[DFT (r2SCAN)] CaAl3 [P63/mmc, No. 194]: shear modulus = 37.1 GPa, Young's modulus = 93.2 GPa, Poisson ratio = 0.26, density = 2.47 g/cm³, hydrostatic bulk modulus = 63.4 GPa, universal anisotropy index = 0.03
[DFT (r2SCAN)] MgZnGe2As4 [I-4]: energy of formation = -0.29 eV per atom
[r2SCAN+U] Sr6Ni2RuO12 [C2/m, No. 12]: elastic constant (C11) = 211 GPa, elastic constant (C12) = 71.6 GPa, elastic constant (C13) = 72.9 GPa, elastic constant (C22) = 212 GPa, elastic constant (C23) = 77.2 GPa, elastic constant (C33) = 227 GPa
[DFT (r2SCAN)] Sr6Sn2Ge [P-62m, No. 189]: permittivity at 633 nm (ε1) = 3.0, permittivity at 633 nm (ε2) = 21
[hybrid DFT (HSE06)] ordered In2Te0.5S0.5 [Amm2, No. 38]: density of states within about 0.4 eV of the Fermi level = 0.264 states/eV per atom
[r2SCAN+U shifted to the HSE06 gap] CoSnF4 [P-1]: refractive index at long wavelengths = 1.77, electronic permittivity = 3.12, refractive index at 589 nm = 1.81, birefringence at long wavelengths = 0.080, birefringence at 589 nm = 0.100, Abbe number = 26
[hybrid DFT (HSE06)] Fr3PuF7 [Cm, No. 8]: calculated band gap = 3.93 eV
[MACE-MPA-0 (machine-learned potential)] ZrRuRh2B [P4/mmm]: shear modulus (Hill average) = 102.3 GPa, Young's modulus (Hill average) = 267.3 GPa, elastic constant C11 = 419.7 GPa, elastic constant C12 = 129.1 GPa, elastic constant C13 = 138.6 GPa, elastic constant C33 = 420.4 GPa
[DFT (r2SCAN)] Ca3RuN3 [P63/m]: energy of formation = -0.81 eV per atom
[revTPSS] 1T-PdSe2 [P-3m1], +2.4% uniaxial strain along [0001]: volume = 20.1 Å³ per atom [experimental value: unstrained PdSe2 (Pbca): volume 21.20 Å³/atom (diffraction)]
[DFT (PBEsol)] Ba2IrZnN [P4/mmm, No. 123]: lowest optical phonon at the zone centre (negative if imaginary) = 26.03 cm⁻¹
[DFT (r2SCAN)] Sr7Mg16TiO24 [Fmm2]: density = 4.13 g/cm³, energy above competing phases = 127 meV/atom, cohesive energy = 5.19 eV/atom
[MS0] Ba2OsO6 [P-3m1, No. 164]: energy of formation = -2.02 eV per atom
[PET-OMat-S (machine-learned potential)] Zn6S2Se3Te [P3m1, No. 156]: elastic constant C44 = 21.52 GPa, Poisson's ratio (Hill average) = 0.301, longitudinal speed of sound in a polycrystal = 4.303 km/s, transverse speed of sound in a polycrystal = 2.297 km/s, elastic Debye temperature = 267.1 K
[DFT (r2SCAN)] V2RuGe [F-43m, No. 216]: largest atomic moment = 1.87 μB, magnetisation = 0.41 T, size of the spin polarisation at Fermi level = 87 %, lead of parallel spins over the best other order = 57 meV per magnetic atom
[a hybrid's calculation of manganese's light (HSE06 ΔSCF on r2SCAN+U's structure, scaled to measurement)] Mg2ZnO3 [Cmc21]: energy of Mn²⁺'s emission = 2.33 eV
[r2SCAN+rVV10] copper (001) coating on alumina (0001) (corundum type): spacing = 1.99 Å
[DFT (r2SCAN)] Ti10VSb5 [I422, No. 97]: electrons per atom (filled shells, Ti 3d) = 3.0, band centre from the Fermi level (filled shells, Ti 3d) = -1.41 eV, electrons per atom (filled shells, V 3d) = 4.0, band centre from the Fermi level (filled shells, V 3d) = -1.46 eV, electrons per atom (filled shells, Sb 5s) = 1.5, band centre from the Fermi level (filled shells, Sb 5s) = -10.46 eV
[optB88-vdW] CuBi2CrO6 [C2/m, No. 12] (remark: doubtful: it includes the strain energy of another functional's geometry): energy of formation = -1.46 eV per atom
[DFT (r2SCAN)] GdO2 [C2/m, No. 12] (remark: without LO-TO splitting): top optical phonon = 865 cm⁻¹
[DFT (r2SCAN)] Sr2Au3Ga4Bi [P-4m2, No. 115]: mean Bader basin volume (Sr) = 19.7 Å³, mean Bader basin volume (Au) = 28.5 Å³, mean Bader basin volume (Ga) = 18.6 Å³, mean Bader basin volume (Bi) = 29.0 Å³
[DFT (r2SCAN)] Ta3Cr2Ru [P4/mmm, No. 123]: resistivity times mean free path along worst axis = 17.2 ×10⁻¹⁶ Ω m², spin polarisation of current = -21 %
[r2SCAN+rVV10 shifted to the HSE06 gap] C12H12N2O2 [C2/c, No. 15]: refractive index at 589 nm (at 28° from a) = 1.72, refractive index at 589 nm (along b) = 2.05, refractive index at 589 nm (at 44° from c) = 2.12
[DFT (r2SCAN)] CaB2O4 [P63], no spin: calculated least direct gap = 6.53 eV
[DFT (r2SCAN)] (10-12) YRh3 surface [P63/mmc, No. 194]: surface energy = 2.04 J/m²
[DFT (r2SCAN)] Hf5Ru6Ga [Immm]: colour CIELAB (L*) = 75, colour CIELAB (a*) = 2, colour CIELAB (b*) = 3, colour CIELAB (C*) = 3
[DFT (PBEsol)] Ni3Fe [P63/mmc, No. 194]: volume = 10.6 Å³ per atom [experimental value: Ni3Fe (Pm-3m): volume 11.14 Å³/atom (diffraction)]
[r2SCAN+U] NiSeO4 [Pmn21]: hole mass (along a) = 3.0 m_e, hole mass (along c) = 8.6 m_e, hole mass (along b) = 11 m_e
[DFT (r2SCAN)] Ba4RuO6 [R-3c]: volume = 17.4 Å³ per atom
[DFT (r2SCAN)] Mg14CdAl [P-6m2, No. 187]: shear modulus = 23 GPa, Young's modulus = 59 GPa
[r2SCAN+rVV10] (011) C7H8BNO2 surface [P212121, No. 19], H (out of CH2) termination above 2 H (out of CH3O), CH, CH, CHO (out of CH3O), 2 H, HO, C, C, CH (out of CH2) and CHB: filled surface states above valence top = 0.14 eV, tensile surface stress averaged over directions = 0.0 N/m
[r2SCAN + SOC] BeZnSi2P4 [I-4, No. 82], n-type carriers: Seebeck coefficient at 300 K (doping 1e+18 per cm³) = -509 μV/K, Seebeck coefficient at 300 K (doping 1e+19 per cm³) = -313 μV/K, Seebeck coefficient at 300 K (doping 1e+20 per cm³) = -134 μV/K, Seebeck coefficient at 300 K (doping 1e+21 per cm³) = -37 μV/K